DFT results

| Formula | Symmetry | System | Functional | Result | observed |
|---|---|---|---|---|---|
| Cu3Ti5 | P4/mmm | - | HSE | minimum optical phonon frequency ω_min at the Γ point (imaginary modes negative) 84.83 cm⁻¹ | - |
| TaFeP | Pnma | holes | HSE06 + spin-orbit coupling | 900 K Seebeck coefficient when doped to 1e+18 carriers per cubic centimeter -8 μV K⁻¹; 900 K Seebeck coefficient when doped to 1e+19 carriers per cubic centimeter -8 μV K⁻¹; 900 K Seebeck coefficient when doped to 1e+20 carriers per cubic centimeter -7 μV K⁻¹; 900 K Seebeck coefficient when doped to 1e+21 carriers per cubic centimeter -3 μV K⁻¹ | - |
| C30H18 | P21/c | at 4 GPa | HSE06+D3 | distance from carbon to the furthest atom in its first coordination sphere 1.449 Å; change in cell volume -15.88 % | - |
| A15 Cr3Si | - | +1% biaxial strain in the (001) plane | SCAN | density of states N(E) averaged over approximately EF ± 0.2 eV 0.648 states/eV per atom; energy difference ΔE with respect to the unstrained lattice 3.665 meV atom⁻¹; mean biaxial stress (tension positive) 5.558 GPa | - |
| IrO6PtSr2 | C2/m | Ir(4f) photoemission peak, reference: iridium, in space group 225 | r²SCAN | core-level binding energy shift due to initial-state effects 1.77 eV | - |
| Zn(IO3)2 | P21 | - | r2SCAN+rVV10 | bulk modulus B0 44 GPa | bulk modulus = 21.6 GPa (powder, high-pressure X-ray diffraction) |
| Ga4La2Rh3Zn | P-4m2 | - | r²SCAN | CIELAB lightness L* 81; CIE 1976 a* coordinate -2; b* 3; C* 3 | - |
| CoGeHf(100) surface | Pnma | 2 Hf termination above Co | r²SCAN | electron work function 3.49 eV | - |
| Ca2IrNPd | P4/mmm | - | HSE | bandgap calculated with spin–orbit coupling (SOC) 0.00 eV | - |
| Ge2InLa6S14 | P3 | - | r²SCAN | partial DOS of S 3p states at EF per eV and S atom 0.097 | - |
| Ag2BGaS4(102) surface | I-4 | S termination above Ag2GaBS, from the bulk band edges | HSE | surface electron affinity χ 3.61 eV | - |
| CaFeO4Ru | P21/c | - | r2SCAN+U | mass density 5.71 g/cc; E_hull (compound itself excluded from the hull) 57 meV atom⁻¹ | - |
| NaPtGe | Pnma | - | r²SCAN | elongation of the Wulff polyhedron 1.17; particle flatness (Wulff model) 1.15; Wulff area ratio A_{hkl}/A_total for the dominant form 55.6 %; ⟨γ⟩_Wulff 0.61 J m⁻²; formation energy E_f of 5 nm NPs -0.430 eV atom⁻¹; ECS sphericity 0.89 | - |
| AuS2Y | P63/mmc | - | r2SCAN+rVV10 | conduction-band density-of-states effective mass 1.7 m_e; effective density of states in the conduction band at 300 K 5.5e+19 cm⁻³; energy separation to the next conduction band 0.55 eV; mh* 0.58 m_e; hole DOS mass mdh 0.96 m_e; effective density of states in the valence band at 300 K 2.4e+19 cm⁻³ | - |
| TaCrCo | Imma | - | r²SCAN | max. atomic-sphere spin moment ms 1.23 Bohr magnetons; average spin splitting within 1 eV below the valence band maximum 0.148 eV; splitting between spin-up and spin-down bands averaged over the bottom 1 eV of empty states 0.12 eV; maximum current spin polarization 9 % | - |
| Ag2CdO4Si | I-4 | CB electrons | HSE06 + spin-orbit coupling | maximum power factor divided by relaxation time at 300 K 2.4 ×10¹⁰ W/(m K² s); maximum power factor divided by relaxation time at 600 K 6.8 ×10¹⁰ W/(m K² s); maximum power factor divided by relaxation time at 900 K 12 ×10¹⁰ W/(m K² s) | - |